Pd$_{2}$O$_{3}$F$_{2}$ (C2/m), temperature: 300 | Boltzmann equation in PET-MAD, on a structure that the potential relaxed and DFT didn't | κ$_{C}$/(κ$_{P}$ + κ$_{C}$) at 300 K (phonon BTE, ML potential) 1 % | Γ$_{4ph}$/Γ$_{total}$ of heat-carrying modes (300 K, BTE, ML potential) 8 % | phonon MFP at 50% of cumulative κ$_{L}$ at 300 K from the Boltzmann transport equation with an MLIP 43.0 nm
IrNiRuSi$_{6}$ (Imm2) | GGA-PBEsol | density of electronic states g(E) within roughly 0.2 eV on either side of the Fermi level 0.354 states/eV per atom
YIr$_{2}$BeB (F222) | GGA-PBE | compression modulus 156 GPa
ZrSe$_{3}$ (Cmcm) | r2SCAN+rVV10 | calculated min. direct gap 0.87 eV
Cr5O8 (C2/m), double counting: following, kelvin: 600 | PBEsol+DMFT at 600 K, paramagnetic | charge gap of the paramagnetic DMFT solution 0.0 eV | largest persistent on-site moment along one axis in the paramagnetic DMFT solution 2.7 μ_B | largest unscreened (instantaneous) local moment along one axis within DMFT 2.93 μ_B
CoInF$_{6}$ (P-1) | r2SCAN+U | calculated E$_{g}$ 2.38 eV
GeBr$_{2}$ (P-3) | r2SCAN, of the electrons alone, at long wavelengths | birefringence magnitude 0.426 | refractive index 2.258
diopside (CaMgSi$_{2}$O$_{6}$) | GGA-PBE | mean atomic volume 11.4 Å³ per atom; vs lab value: volume = 10.93 Å³/atom (10 K, diffraction)
In$_{2}$GaN$_{3}$ (P-3m1), +2% (0001) biaxial strain | GFN1-xTB (tight binding) | elastic strain energy 6.418 meV/atom | mean in-plane normal stress in the tension-positive convention 3.804 GPa
inverse spinel NiFe$_{2}$O$_{4}$ (Imma) | r2SCAN+U | maximum on-site magnetic moment 3.96 μ_B | μ$_{0M}$ 0.32 T; vs lab value: NiFe2O4 (Fd-3m): ordered moment = 4.73 μB (for Fe, octahedral site, neutron diffraction); NiFe2O4 (spinel, Fd-3m): saturation magnetisation = 0.34 T (298 K)
TaAs$_{2}$S$_{2}$ (P3m1) | PBEsol with the coupling to phonons | electronic specific heat coefficient γ 9.22 mJ/(mol K²)
AlB2-type VB$_{2}$, P = 10 GPa | GGA-PBEsol | c$_{13}$ 163.7 GPa | c$_{33}$ 568.0 GPa | c$_{44}$ 271.6 GPa | Voigt-Reuss-Hill Poisson ratio ν$_{VRH}$ 0.176 | longitudinal wave velocity of the polycrystalline aggregate 11.46 km/s | transverse wave speed c$_{T}$ in a polycrystalline solid 7.182 km/s
RbMnCoH$_{6}$ (Imma) | r²SCAN | volumetric mass density 3.86 g cm⁻³ | E$_{coh}$ per atom 2.65 eV per atom | density of states at the Fermi energy 0.07 per eV per atom
TlPb$_{2}$TaSe$_{5}$ (I4/mcm) | HSE | calculated min. direct gap 0.80 eV
10^19.5 cm⁻³ N-doped ZnTe from growth at 1000 °C and anion share 1 | VASP (PBEsol) | decimal logarithm of the hole number density per cubic centimetre 19.36 | log₁₀ of the charge carried by compensating defects in e per cm³ 19.28 | supersaturation Δμ 1.07 eV
GeC (R-3m), uniaxial [1-100] strain of +1% | r2SCAN+D3(BJ) (remark: doubtful) | m$_{e}$* 0.30 mₑ
Li3TlP2 (I-42d) | r²SCAN | volumetric mass density 4.26 g cm⁻³ | formation energy ΔE$_{cp}$ relative to the most competing phases 48 meV/atom | E$_{coh}$ per atom 2.79 eV per atom
ZrTaB$_{2}$ (P4/mmm) | GGA-PBEsol | E$_{form}$ -0.55 eV per atom
Y$_{2}$O$_{3}$ (R-3c) | r²SCAN | compression modulus 148 GPa; vs lab value: Y2O3 (Ia-3): bulk modulus = 145 GPa
CaLaBe$_{4}$C$_{4}$ (P4/mmm) | r²SCAN | magnetic moment per atom 0.00 Bohr magnetons per atom
hexagonal close-packed Mg | revTPSS | density of electronic states g(E) within roughly 0.2 eV on either side of the Fermi level 0.408 states/eV per atom | average v$_{F}$ 9.803 10⁵ m/s
In$_{2}$Te$_{3}$Se$_{2}$ (C2/m) | r2SCAN+rVV10 | m$_{e}$* 0.24 mₑ
Lu3Zr4Pd8 (I4/mmm) | r²SCAN | E$_{form}$ -0.79 eV per atom
Heusler ScCu$_{2}$Al | r2SCAN with the coupling to phonons | electronic specific heat coefficient γ calculated with r2SCAN 4.46 mJ/(mol K²)
SrPb$_{3}$F$_{8}$ (Pm-3m) | GGA-PBEsol | E$_{form}$ -2.76 eV per atom
Zn$_{2}$GeSe$_{4}$ (I-4) | r²SCAN | calculated E$_{g}$ 1.49 eV
K$_{2}$ZnTe$_{2}$ (I4/mmm) | HSE | calculated E$_{g}$ 2.52 eV; vs lab value: K2ZnTe2 (Ibam): band gap = 3.0 eV (powder, optical)
SiN2 (Pa-3) | r²SCAN | magnetic moment per atom 0.00 Bohr magnetons per atom
K$_{3}$Ir$_{4}$Sb$_{4}$ (I-43m) | r²SCAN | volumetric mass density 8.56 g cm⁻³ | formation energy ΔE$_{cp}$ relative to the most competing phases 67 meV/atom | E$_{coh}$ per atom 4.06 eV per atom | density of states at the Fermi energy 0.35 per eV per atom
Mo$_{2}$CrB$_{2}$ (P4/mbm), double counting: fixed, kelvin: 600 | PBEsol+DMFT at 600 K with a fixed double counting | magnetic-ion share of the DMFT DOS at the gap edge where that share is smaller (0 if gapless or if a wide band sets the gap) 0.0 %
PbZnSe$_{2}$ (P3m1) | r2SCAN+rVV10 | mean atomic volume 29.2 Å³ per atom
zinc-blende HgSe | GGA-PBE | calculated E$_{g}$ 0.00 eV; vs lab value: band gap = 0.0 eV (zero-gap material)